{"compound": "C4H12FeN10S4", "space_group": "P-1", "measured": "volume = 11.52 Å³/atom (273 K, diffraction)", "method": "r2SCAN+rVV10", "average volume per atom [Å3/atom]": 10.6}
{"compound": "SrSn2Se4", "space_group": "I222", "method": "r2SCAN+rVV10", "splitting of the top two valence bands [eV]": 0.88}